Computed values

InGaN2 in P-4m2, +2% biaxial strain in the (110) plane
functional: DFT-PBEsol
isotropic aggregate VS: 3.335 km s⁻¹
θD from elastic constants: 464.8 K

Al2AsSb in P-4m2, at 2 GPa
functional: RPBE
electron effective mass: 0.17 m₀

monoclinic SnGeBi4Te8 in No. 8, freestanding sheet, number of layers: 1
functional: SevenNet-l3i5+D3(BJ) (machine-learned potential)
cleavage energy: 0.48 J/m²

rhombohedral Ta2CuTlS4 in No. 160
functional: r2SCAN+rVV10
E_f: -0.98 eV/atom

NaN3 in R-3m, at 3 GPa
functional: DFT-r2SCAN
volume per atom: 12.9 Å³ per atom

trigonal ZnBeS2 in No. 156
functional: DFT-PBEsol
incompressibility: 86 GPa

cubic ZnTe in No. 216
functional: HSE06@PBE
theoretical min. direct gap: 2.202 eV
observed: band gap 2.26 eV

NaLi2FeF6 in R3
functional: r2SCAN+U, at 0 K, by one route
Ps: 33.1 μC cm⁻²